First-principles data

Ga2Ir2Gd in I4/mmm, -1% axial strain in the [001] direction by HSE06 → lowest optical phonon at the zone centre (negative if imaginary) 84.05 cm⁻¹
Y4TiSi2O9F6 in Cmcm, at 300 K by r2SCAN → frequency below which heat is carried in 100 nm grains (50%) 75 cm-1, frequency below which heat is carried in 100 nm grains (90%) 251 cm-1
β-silicon nitride, oxygen substituting for nitrogen paired with carbon substituting for nitrogen (O_N–C_N) by HSE06 (remark: the host may rearrange around C_N–O_N(-2); shallow levels aren't counted) → lowest stable charge -2 e
Zr4Ag in C2/m by r2SCAN → shear modulus 35.1 GPa, Young's modulus 94.1 GPa, Poisson ratio 0.34, density 7.14 g/cm³, hydrostatic bulk modulus 98.4 GPa, universal anisotropy index 1.5
CrSbO5 in C2/c by r2SCAN+U → bulk over shear modulus 2.07, longitudinal sound speed 5.07 km/s, transverse sound speed 2.75 km/s, mean sound speed 3.07 km/s, Debye temperature 381 K, minimum lattice thermal conductivity 1.0 W/(m K)
AgCu3 in Pmmm by r2SCAN → nearest neighbours (Cu–Cu) 2.47 Å, nearest neighbours (Cu–Ag) 2.67 Å
SnPdS in P213 by r2SCAN → elastic constant (C11) 184 GPa, elastic constant (C12) 63.7 GPa, elastic constant (C44) 43.4 GPa
silver thioarsenate in P-43n by r2SCAN → strongest infrared line 385 cm-1, strongest infrared line's intensity 901 km/mol, total infrared intensity 1602 km/mol, highest polar longitudinal frequency 401 cm-1
LaI in P63/mmc by r2SCAN+rVV10 → formation energy -1.29 eV per atom
Sr2SnSe3F2 in Pnma by r2SCAN shifted to the HSE06 gap → refractive index at long wavelengths 2.27, electronic permittivity 5.17, refractive index at 589 nm 2.43, birefringence at long wavelengths 0.144, birefringence at 589 nm 0.181, onset of direct absorption at 1 per μm 2.51 eV
RhSr2Se3F in C2/m by r2SCAN → density 5.37 g/cm³, energy above competing phases 192 meV/atom, cohesive energy 4.42 eV/atom
WNb2S4Te2 in P3m1 by rev-vdW-DF2 → volume 21.7 Å³ per atom
GaPt12Mg3 in P4/mmm by r2SCAN → absorption of a small sphere in water (400 to 700 nm) 12 μm²/μm³, absorption of a small sphere in water (700 to 1350 nm) 4.3 μm²/μm³
hexagonal Mn5Si3 in P63/mcm by r2SCAN (remark: metallic, and in good metals electrons carry most of the heat) → bulk over shear modulus 1.67, longitudinal sound speed 6.69 km/s, transverse sound speed 3.86 km/s, mean sound speed 4.28 km/s, Debye temperature 547 K, minimum lattice thermal conductivity 1.5 W/(m K)
Ba2TaWO6 in Fm-3m, at 300 K by r2SCAN+U → cubic forces at classical thermal displacements percent of harmonic 15, four phonon percent of heat carrying phonons scattering 8, tunnelling percent of conductivity 3
YFeTl5 in I4/mmm by PBEsol → longitudinal speed of sound in a polycrystal 2.856 km/s, transverse speed of sound in a polycrystal 1.502 km/s, elastic Debye temperature 173.9 K
cadmium telluride, hydrogen at an interstitial site paired with arsenic substituting for tellurium (H_i–As_Te) by HSE06 → net spin moment (charge 0) 0 μB
MgGeF6 in R-3, electrons by HSE06 + spin-orbit coupling → Seebeck coefficient at 900 K (doping 1e+18 per cm³) -577 μV/K, Seebeck coefficient at 900 K (doping 1e+19 per cm³) -380 μV/K, Seebeck coefficient at 900 K (doping 1e+20 per cm³) -192 μV/K
Zn2MgS3 in P63mc by r2SCAN → lowest optical phonon at the zone centre (negative if imaginary) 36.23 cm⁻¹, mean lattice thermal conductivity at 300 K 16.34 W/(m K), lattice thermal conductivity across the c axis at 300 K 18.16 W/(m K), lattice thermal conductivity along the c axis at 300 K 12.71 W/(m K), mean lattice thermal conductivity at 300 K with a single isotope of each element 17.01 W/(m K)
Au3BS3 in P-3m1 by r2SCAN+rVV10 → magnetic moment 0.00 μB per atom
Ta3Bi7O18 in P1, tantalum-site vacancy (V_Ta), lattice site 1a (0.83 0.65 0.79), growth environment most favourable for its incorporation by r2SCAN with HSE06 band edges (remark: further charges may be stable) → formation energy with Fermi level in mid gap 1.88 eV
amorphous Al78Si22 oxide by r2SCAN+rVV10 (remark: a learned potential made the glass) → electronic dielectric constant 2.71, static dielectric constant 8.48
AuIn2 in Fm-3m, +1.6% uniaxial strain along [111] by LDA → calculated band gap 0.00 eV; vs expt.: unstrained AuIn2 (Fm-3m): band gap 0 eV (a metal, no gap)
LaAu2ZnAl2 in C2/m, Ga substituting for Au, 1 in 8 by r2SCAN → density of states within about 0.4 eV of the Fermi level 0.392 states/eV per atom